{"formula": "LuGa3", "sg": "Pm-3m", "xc": "PBEsol with the coupling to phonons", "linear specific heat coefficient [mJ/(mol K²)]": 6.37, "observed": "Sommerfeld coefficient 8.52 mJ/(mol K²) (below 8 K, from the heat capacity, on a single crystal)"}
{"formula": "Ni2In3", "sg": "P-3m1", "xc": "PBEsol, harmonic", "top-to-bottom frequency ratio of the lowest-lying gap in the PBEsol phonon spectrum (1 when there is no gap)": 1, "E_ZPE from PBEsol phonons [meV per atom]": 25.7, "PBEsol vibrational entropy S_vib at 298 K [J/(mol K)]": 187.5}
{"formula": "ScAlGaN3", "sg": "P3m1", "xc": "DFT (PBEsol)", "isobaric heat capacity C_p at T = 300 K [J/(mol K)]": 113.46, "entropy (298.15 K) [J/(mol K)]": 94.62, "directionally averaged long-wavelength refractive index": 2.831}
{"formula": "zinc aluminum selenide (ZnAl2Se4)", "sg": "I-4", "xc": "PET-OMAD-S (machine-learned potential)", "min. optical phonon freq. at Γ (imag. as negative) [cm-1]": 79.46, "directionally averaged linear coefficient of thermal expansion (CTE) at 300 K [10⁻⁶/K]": 9.085, "Grüneisen constant γ at 300 K": 0.697, "isobaric heat capacity C_p at T = 300 K [J/(mol K)]": 160.72, "entropy (298.15 K) [J/(mol K)]": 231.49}
{"formula": "Be", "sg": "P63/mmc", "xc": "PET-OMAD-S (machine-learned potential)", "min. optical phonon freq. at Γ (imag. as negative) [cm-1]": 466.4, "directionally averaged linear coefficient of thermal expansion (CTE) at 300 K [10⁻⁶/K]": 12.82, "α_⊥c(300 K) [10⁻⁶/K]": 13.91, "α_c at 300 K [10⁻⁶/K]": 10.63, "Grüneisen constant γ at 300 K": 1.380, "isobaric heat capacity C_p at T = 300 K [J/(mol K)]": 15.92, "observed": "linear thermal expansion coefficient 12.3 10⁻⁶/K (293 to 373 K, 98.9% pure), linear thermal expansion coefficient 12.4 10⁻⁶/K (in the basal plane, 300 K), linear thermal expansion coefficient 11 10⁻⁶/K (A3, single crystal, along c), Grüneisen parameter 1.18 (from cV/beta extrapolated to 0 K), heat capacity 16.4 J/(mol K) (α)"}
{"formula": "CsBa2Nb4N8", "sg": "I4/mmm", "xc": "a learned potential, harmonic, on a structure that the potential relaxed and DFT didn't", "MLIP ratio of the top to the bottom of the first phonon gap (1 if gapless)": 1.1, "zero-point vibrational energy (ZPVE) from a machine-learning interatomic potential [meV per atom]": 60.6, "vibrational entropy at 298 K from a machine-learning potential [J/(mol K)]": 369}
{"formula": "Si7Ge", "sg": "P-43m", "xc": "DFT (PBEsol)", "directionally averaged linear coefficient of thermal expansion (CTE) at 300 K [10⁻⁶/K]": 2.837, "Grüneisen constant γ at 300 K": 0.465, "isobaric heat capacity C_p at T = 300 K [J/(mol K)]": 163.12, "entropy (298.15 K) [J/(mol K)]": 168.24}
{"formula": "K3Y(BO3)2", "sg": "Pnnm", "xc": "a learned potential, quasi-harmonic to first order, at constant pressure, on a structure that the potential relaxed and DFT didn't", "constant-pressure heat capacity at 300 K from a machine-learning potential [J/(mol K)]": 216}
{"formula": "BaMg2P2", "sg": "I4/mmm", "case": "element: Ba", "xc": "r2SCAN, harmonic", "upper-to-lower edge frequency ratio of the lowest phonon band gap (r2SCAN, 1 if no gap)": 1, "vibrational zero-point energy at the r²SCAN level [meV per atom]": 39.0, "r2SCAN phonon entropy S_ph(298 K) [J/(mol K)]": 152.5, "centroid of the Ba-projected phonon DOS calculated with r2SCAN [cm-1]": 62, "r²SCAN average force constant of barium [N/m]": 36, "1D u_rms(Ba) at 0 K (r2SCAN) [Å]": 0.0475}
{"formula": "filled skutterudite CeOs4P12", "xc": "PBEsol, quasi-harmonic to first order, at constant pressure, with the electrons' part, if any", "C_p at 300 K (PBEsol) [J/(mol K)]": 362}
{"formula": "Na2AuBi", "sg": "Cmcm", "xc": "PET-OMAD, quasi-harmonic to first order, at constant pressure (on a structure that the potential relaxed and DFT didn't)", "constant-pressure heat capacity at 300 K from a machine-learning potential [J/(mol K)]": 103.6}
{"formula": "Pb2SnS2Se", "sg": "P-3m1", "xc": "PET-OMAD-S (machine-learned potential)", "min. optical phonon freq. at Γ (imag. as negative) [cm-1]": 40.06, "directionally averaged linear coefficient of thermal expansion (CTE) at 300 K [10⁻⁶/K]": 25.93, "α_⊥c(300 K) [10⁻⁶/K]": 17.35, "α_c at 300 K [10⁻⁶/K]": 43.10, "Grüneisen constant γ at 300 K": 2.657, "isobaric heat capacity C_p at T = 300 K [J/(mol K)]": 155.22}
{"formula": "CeMg2Si2-type BaPd2As2", "case": "element: Pd", "xc": "a learned potential, harmonic, on a structure that the potential relaxed and DFT didn't", "MLIP ratio of the top to the bottom of the first phonon gap (1 if gapless)": 1, "zero-point vibrational energy (ZPVE) from a machine-learning interatomic potential [meV per atom]": 22.9, "vibrational entropy at 298 K from a machine-learning potential [J/(mol K)]": 207.0, "MLIP-predicted mean palladium phonon frequency [cm-1]": 109, "MLIP-predicted per-axis RMS thermal displacement of Pd atoms at 298 K [Å]": 0.112}
{"formula": "ScCoB2", "sg": "Pnma", "xc": "r2SCAN, quasi-harmonic to first order, at constant pressure, with the electrons' part, if any", "heat capacity at constant pressure at 300 K (r2SCAN) [J/(mol K)]": 71.6}
{"formula": "Fe2IrSi", "sg": "F-43m", "xc": "a learned potential, harmonic, at constant volume, on a structure that the potential relaxed and DFT didn't", "harmonic heat capacity at 298 K by a learned potential [J/(mol K)]": 90.4}
{"formula": "Yb2VO4", "sg": "P4_2/ncm", "xc": "a learned potential, harmonic, on a structure that the potential relaxed and DFT didn't", "MLIP ratio of the top to the bottom of the first phonon gap (1 if gapless)": 1.06, "zero-point vibrational energy (ZPVE) from a machine-learning interatomic potential [meV per atom]": 55.8, "vibrational entropy at 298 K from a machine-learning potential [J/(mol K)]": 165.9}
{"formula": "AuCu3-type LaTl3", "xc": "PET-OMAD-S (machine-learned potential)", "min. optical phonon freq. at Γ (imag. as negative) [cm-1]": 55.32, "directionally averaged linear coefficient of thermal expansion (CTE) at 300 K [10⁻⁶/K]": 24.69, "Grüneisen constant γ at 300 K": 2.382, "isobaric heat capacity C_p at T = 300 K [J/(mol K)]": 104.08, "entropy (298.15 K) [J/(mol K)]": 224.04}
{"formula": "NaLaMgTeO6", "sg": "R3", "xc": "a learned potential, harmonic, at constant volume, on a structure that the potential relaxed and DFT didn't", "harmonic heat capacity at 298 K by a learned potential [J/(mol K)]": 190}
{"formula": "aluminum antimonide (AlSb)", "xc": "PET-OMAD-S (machine-learned potential)", "directionally averaged linear coefficient of thermal expansion (CTE) at 300 K [10⁻⁶/K]": 2.602, "Grüneisen constant γ at 300 K": 0.300, "isobaric heat capacity C_p at T = 300 K [J/(mol K)]": 45.50, "entropy (298.15 K) [J/(mol K)]": 65.12, "observed": "linear thermal expansion coefficient 4.2 10⁻⁶/K (sphalerite, 300 K), Grüneisen parameter 0.6 (high-temperature value, thermal expansion), heat capacity 46.4 J/(mol K) (zincblende, 298.15 K), standard entropy 64.9 J/(mol K) (cubic, 298 K)"}
{"formula": "diamond (carbon) (C)", "xc": "PET-OMAD-S (machine-learned potential)", "directionally averaged linear coefficient of thermal expansion (CTE) at 300 K [10⁻⁶/K]": 1.291, "Grüneisen constant γ at 300 K": 0.851, "isobaric heat capacity C_p at T = 300 K [J/(mol K)]": 6.540, "entropy (298.15 K) [J/(mol K)]": 2.518, "observed": "linear thermal expansion coefficient 1 10⁻⁶/K (diamond, 300 K, type IIa), Grüneisen parameter 1.1 (diamond, 293 K, from expansion), heat capacity 6.113 J/(mol K) (diamond, 298 K), standard entropy 2.4 J/(mol K) (298.15 K, evaluated table of thermochemical data)"}
{"formula": "TbZnSbO", "sg": "P4/nmm", "xc": "PBEsol, harmonic, at constant volume", "constant-volume heat capacity at 298 K (PBEsol, harmonic approximation) [J/(mol K)]": 91.2}
{"formula": "BaSb2O6", "sg": "P-31m", "xc": "PET-MAD, quasi-harmonic to first order, at constant pressure, on a structure that the potential relaxed and DFT didn't", "constant-pressure heat capacity at 300 K from a machine-learning potential [J/(mol K)]": 170.1}
{"formula": "Cs2AgTaSe4", "sg": "Imm2", "xc": "PET-MAD, harmonic, on a structure that the potential relaxed and DFT didn't", "MLIP ratio of the top to the bottom of the first phonon gap (1 if gapless)": 1.13, "zero-point vibrational energy (ZPVE) from a machine-learning interatomic potential [meV per atom]": 20.2, "vibrational entropy at 298 K from a machine-learning potential [J/(mol K)]": 388.8}
{"formula": "AlB2-type titanium diboride (TiB2)", "sg": "P6/mmm", "xc": "DFT (PBE)", "directionally averaged linear coefficient of thermal expansion (CTE) at 300 K [10⁻⁶/K]": 4.970, "Grüneisen constant γ at 300 K": 1.303, "isobaric heat capacity C_p at T = 300 K [J/(mol K)]": 44.55, "entropy (298.15 K) [J/(mol K)]": 27.927, "observed": "linear thermal expansion coefficient 8.1 10⁻⁶/K (commercial ceramic), heat capacity 10.58 cal/(mol K) (298 K), standard entropy 28.5 J/(mol K) (hexagonal, 298 K)"}
{"formula": "fcc lead (Pb)", "xc": "DFT (PBEsol)", "directionally averaged linear coefficient of thermal expansion (CTE) at 300 K [10⁻⁶/K]": 23.16, "Grüneisen constant γ at 300 K": 2.358, "isobaric heat capacity C_p at T = 300 K [J/(mol K)]": 26.41, "entropy (298.15 K) [J/(mol K)]": 62.51, "observed": "linear thermal expansion coefficient 29 10⁻⁶/K (293 K, selected literature value), Grüneisen parameter 2.77 (293 K), heat capacity 6.4 cal/(mol K) (273 to 373 K, mean over 0-100 C), standard entropy 15.51 cal/(mol K) (fcc, 298 K)"}
{"formula": "Ru2Ir", "sg": "P-3m1", "xc": "DFT (PBEsol)", "min. optical phonon freq. at Γ (imag. as negative) [cm-1]": 109.8, "directionally averaged linear coefficient of thermal expansion (CTE) at 300 K [10⁻⁶/K]": 6.641, "α_⊥c(300 K) [10⁻⁶/K]": 6.828, "α_c at 300 K [10⁻⁶/K]": 6.267, "Grüneisen constant γ at 300 K": 2.428, "isobaric heat capacity C_p at T = 300 K [J/(mol K)]": 73.59}
{"formula": "Cu", "sg": "Fm-3m", "xc": "DFT (PBEsol)", "directionally averaged linear coefficient of thermal expansion (CTE) at 300 K [10⁻⁶/K]": 14.06, "Grüneisen constant γ at 300 K": 2.013, "isobaric heat capacity C_p at T = 300 K [J/(mol K)]": 24.24, "entropy (298.15 K) [J/(mol K)]": 31.40, "observed": "linear thermal expansion coefficient 16.5 10⁻⁶/K (wire), Grüneisen parameter 1.96 (fcc, 298 K, from expansion, compressibility and heat capacity), heat capacity 24.5 J/(mol K) (solid), standard entropy 33.2 J/(mol K) (298.15 K, evaluated compilation)"}
{"formula": "nickel nitride (Ni3N)", "sg": "R-3c", "xc": "PET-MAD, harmonic (on a structure that the potential relaxed and DFT didn't)", "MLIP ratio of the top to the bottom of the first phonon gap (1 if gapless)": 1.59, "zero-point vibrational energy (ZPVE) from a machine-learning interatomic potential [meV per atom]": 52.5, "vibrational entropy at 298 K from a machine-learning potential [J/(mol K)]": 98.8, "harmonic heat capacity at 298 K by a learned potential [J/(mol K)]": 83.2}
{"formula": "Hf2NCl2", "sg": "P-3m1", "xc": "a learned potential, harmonic, at constant volume, on a structure that the potential relaxed and DFT didn't", "harmonic heat capacity at 298 K by a learned potential [J/(mol K)]": 108.0}
{"formula": "BaMg2Sb2", "sg": "P-3m1", "xc": "DFT (PBEsol)", "min. optical phonon freq. at Γ (imag. as negative) [cm-1]": 69.91, "directionally averaged linear coefficient of thermal expansion (CTE) at 300 K [10⁻⁶/K]": 13.33, "α_⊥c(300 K) [10⁻⁶/K]": 11.79, "α_c at 300 K [10⁻⁶/K]": 16.42, "Grüneisen constant γ at 300 K": 1.262, "isobaric heat capacity C_p at T = 300 K [J/(mol K)]": 121.15}
{"formula": "LiMgPtSn", "sg": "F-43m", "case": "element: Pt", "xc": "PBEsol, harmonic, at constant volume", "constant-volume heat capacity at 298 K (PBEsol, harmonic approximation) [J/(mol K)]": 91.2}
{"formula": "Cr", "sg": "Im-3m", "xc": "DFT (PBEsol)", "directionally averaged linear coefficient of thermal expansion (CTE) at 300 K [10⁻⁶/K]": 6.308, "Grüneisen constant γ at 300 K": 1.616, "isobaric heat capacity C_p at T = 300 K [J/(mol K)]": 22.55, "entropy (298.15 K) [J/(mol K)]": 22.11, "observed": "linear thermal expansion coefficient 6.2 10⁻⁶/K (298 K, wrought), Grüneisen parameter 1.19, heat capacity 23.3 J/(mol K) (bcc, 293 K), standard entropy 23.47 J/(mol K) (298 K)"}